With r²SCAN+rVV10, we obtain for monoclinic Sn2P2Se6 (tin selenohypodiphosphate) [Pc] a calculated lowest direct bandgap of 1.75 eV and a calculated Eg (with SOC) of 1.57 eV. When it is measured, the band gap is 2.0 eV (77 K).